According to Tersoff (force field), ZnO (zinc oxide) [F-43m, No. 216] (-1.2% biaxial strain in the (001) plane) has a lowest optical phonon frequency at Γ (imaginary shown as negative) of 633.5 cm^-1.
At the PBEsol level, YInN<sub>2</sub> [P-4m2, No. 115] shows a lowest optical phonon frequency at Γ (imaginary shown as negative) of 131.8 cm^-1, an average high-frequency dielectric constant of 7.270, an average lattice thermal conductivity at 300 K of 38.54 W/mK, a lattice thermal conductivity perpendicular to the c axis at 300 K of 44.58 W/mK, a lattice contribution to the c-axis thermal conductivity at 300 K of 26.47 W/mK and an average κ<sub>L</sub> at 300 K (isotopically pure) of 38.65 W/mK.
At the PBEsol level, Ti<sub>2</sub>RuCu [P4/mmm, No. 123] shows a lowest optical phonon frequency at Γ (imaginary shown as negative) of 146.6 cm^-1.
Experiment gives unstrained AuIn2 (Fm-3m) a resistivity of 6.3 μΩ cm (273 K). At the r²SCAN level, AuIn<sub>2</sub> [Fm-3m, No. 225] (+1% biaxial strain in the (111) plane) shows a lowest optical phonon frequency at Γ (imaginary shown as negative) of 112.0 cm^-1, a basal-plane ρ<sub>e</sub>-ph at 300 K of 8.201 micro-ohm cm, a c-axis electron-phonon resistivity at 300 K of 8.440 micro-ohm cm, an electron-phonon coupling parameter of 0.428 and an electronic mean free path ℓ at 300 K of 14.47 nm.
According to PBEsol, rock-salt sodium bromide (-1.5% biaxial strain in the (110) plane) has a lowest optical phonon frequency at Γ (imaginary shown as negative) of 135.7 cm^-1.
According to LDA, Sn<sub>3</sub>Zn<sub>2</sub>O<sub>5</sub> [I4/mmm, No. 139] has a lowest optical phonon frequency at Γ (imaginary shown as negative) of -351.9 cm^-1.
As measured, unstrained BaF2 (Fm-3m) has a thermal conductivity of 0.109 W/(cm K) (single crystal, 305 K). As measured, unstrained BaF2 (fluorite, Fm-3m) has a thermal conductivity of 0.11 W/(cm K) (single crystal, 323 K). According to PBEsol, frankdicksonite (barium fluoride) (-1% biaxial strain in the (111) plane) has a lowest optical phonon frequency at Γ (imaginary shown as negative) of 182.9 cm^-1, an average lattice thermal conductivity at 300 K of 7.482 W/mK, a lattice thermal conductivity perpendicular to the c axis at 300 K of 7.634 W/mK, a lattice contribution to the c-axis thermal conductivity at 300 K of 7.178 W/mK and an average κ<sub>L</sub> at 300 K (isotopically pure) of 7.503 W/mK.
According to PBE, VFe<sub>2</sub>Al [Fm-3m, No. 225] has a lowest optical phonon frequency at Γ (imaginary shown as negative) of 230.7 cm^-1.
At the MACE-MPA-0 (machine-learned potential) level, CrTiN2 [P63/mmc] shows a lowest optical phonon frequency at Γ (imaginary shown as negative) of 111.8 cm^-1.
Measurements on CdSe (P63mc) find a thermal conductivity of 9 W/(m K) (295 K), a thermal conductivity of 6.2 W/(m K) (hexagonal, point group 6mm, single crystal, in the basal plane, 293 K) and a thermal conductivity of 6.9 W/(m K) (hexagonal, point group 6mm, single crystal, along c, 293 K). According to PBEsol, wurtzite cadmium selenide [P6<sub>3</sub>mc, No. 186] has a lowest optical phonon frequency at Γ (imaginary shown as negative) of 32.69 cm^-1, an average lattice thermal conductivity at 300 K of 7.268 W/mK, a lattice thermal conductivity perpendicular to the c axis at 300 K of 6.934 W/mK, a lattice contribution to the c-axis thermal conductivity at 300 K of 7.936 W/mK and an average κ<sub>L</sub> at 300 K (isotopically pure) of 7.454 W/mK.
According to PET-OMat-S (machine-learned potential), ScAgV<sub>2</sub>O<sub>6</sub> [I-42m, No. 121] has a lowest optical phonon frequency at Γ (imaginary shown as negative) of -378.5 cm^-1.
According to PBEsol+D3, LiISe<sub>3</sub> [P6<sub>3</sub>, No. 173] has a lowest optical phonon frequency at Γ (imaginary shown as negative) of 23.39 cm^-1.
According to PET-OMAD-S (machine-learned potential), rock-salt titanium carbide (+1.6% biaxial strain in the (110) plane, other dimensions held) has a lowest optical phonon frequency at Γ (imaginary shown as negative) of 472.1 cm^-1.
At the PET-OMat-S (machine-learned potential) level, Cd5Sn [R32] shows a lowest optical phonon frequency at Γ (imaginary shown as negative) of 28.93 cm^-1.
At the PBEsol level, SrLaGaO<sub>4</sub> (strontium lanthanum gallate) [I4mm, No. 107] (on the lattice of SrLaAlO4) shows a lowest optical phonon frequency at Γ (imaginary shown as negative) of 115.2 cm^-1.
At the EAM (force field) level, Zr<sub>2</sub>Ag [I4/mmm, No. 139] (+1.5% biaxial strain in the (001) plane) (remark: doubtful: it relaxed to a cell whose proportions differ from the given one's by over 8%) shows a lowest optical phonon frequency at Γ (imaginary shown as negative) of 146.1 cm^-1.
At the PBEsol level, HfF<sub>2</sub> [I4/mmm, No. 139] shows a lowest optical phonon frequency at Γ (imaginary shown as negative) of 136.3 cm^-1.
According to r2SCAN+D3(BJ), wurtzite BP [P63mc] has a lowest optical phonon frequency at Γ (imaginary shown as negative) of 224.1 cm^-1.
According to PET-OMAD-S+D3(BJ) (machine-learned potential), InAl<sub>2</sub>AsSb<sub>2</sub> [I-4m2, No. 119] has a lowest optical phonon frequency at Γ (imaginary shown as negative) of 39.86 cm^-1, an average lattice thermal conductivity at 300 K of 8.131 W/mK, a lattice thermal conductivity perpendicular to the c axis at 300 K of 9.849 W/mK and an average κ<sub>L</sub> at 300 K (isotopically pure) of 8.169 W/mK.
According to PBEsol, La3YN [Pm-3m] has a lowest optical phonon frequency at Γ (imaginary shown as negative) of 77.98 cm^-1, an electron-phonon coupling parameter of 0.718 and an electronic mean free path ℓ at 300 K of 2.972 nm.
At the SevenNet-0 (machine-learned potential) level, rock-salt titanium nitride [Fm-3m, No. 225] (-2.4% uniaxial strain along [110]) shows a lowest optical phonon frequency at Γ (imaginary shown as negative) of 488.8 cm^-1.
According to SevenNet-0 (machine-learned potential), AlIn<sub>2</sub>N<sub>2</sub>P [I-4m2, No. 119] (remark: doubtful: it relaxed to a cell whose proportions differ from the given one's by over 8%) has a lowest optical phonon frequency at Γ (imaginary shown as negative) of 58.02 cm^-1.
At the PET-OMat-S (machine-learned potential) level, Ta<sub>2</sub>NbN<sub>3</sub> [Pmc2<sub>1</sub>, No. 26] shows a lowest optical phonon frequency at Γ (imaginary shown as negative) of 107.5 cm^-1.
At the PET-OMat-S (machine-learned potential) level, ordered In<sub>0.5</sub>Sc<sub>0.5</sub>N [R3m, No. 160] shows a lowest optical phonon frequency at Γ (imaginary shown as negative) of 105.9 cm^-1, an average lattice thermal conductivity at 300 K of 62.19 W/mK, a lattice thermal conductivity perpendicular to the c axis at 300 K of 72.63 W/mK, a lattice contribution to the c-axis thermal conductivity at 300 K of 41.30 W/mK and an average κ<sub>L</sub> at 300 K (isotopically pure) of 62.51 W/mK.
According to PET-OMat-S (machine-learned potential), hcp Y [P63/mmc] has a lowest optical phonon frequency at Γ (imaginary shown as negative) of 77.25 cm^-1.
At the GFN1-xTB (tight binding) level, fluorite-type nickel disilicide (at 2 GPa) shows a lowest optical phonon frequency at Γ (imaginary shown as negative) of 186.1 cm^-1.
At the PBEsol level, ordered TiNb<sub>0.5</sub>Ta<sub>0.5</sub>N<sub>2</sub> [Cmmm, No. 65] shows a lowest optical phonon frequency at Γ (imaginary shown as negative) of 121.9 cm^-1.
At the PBEsol level, Ga<sub>2</sub>AlP<sub>3</sub> [Imm2, No. 44] shows a lowest optical phonon frequency at Γ (imaginary shown as negative) of 98.61 cm^-1, an average lattice thermal conductivity at 300 K of 47.23 W/mK and an average κ<sub>L</sub> at 300 K (isotopically pure) of 48.27 W/mK.
According to EAM (force field), AlMo<sub>3</sub> [P4/mmm, No. 123] (remark: doubtful: it relaxed to a cell whose proportions differ from the given one's by over 8%) has a lowest optical phonon frequency at Γ (imaginary shown as negative) of 135.7 cm^-1.
According to SevenNet-0 (machine-learned potential), TaWMoP<sub>3</sub> [R3, No. 146] has a lowest optical phonon frequency at Γ (imaginary shown as negative) of 69.52 cm^-1.
According to SevenNet-0 (machine-learned potential), Mo<sub>3</sub>Ag [Cmmm, No. 65] has a lowest optical phonon frequency at Γ (imaginary shown as negative) of -26.87 cm^-1.
According to MACE-MPA-0 (machine-learned potential), ordered In<sub>0.4</sub>Sc<sub>0.6</sub>N [C2/m, No. 12] has a lowest optical phonon frequency at Γ (imaginary shown as negative) of 137.8 cm^-1.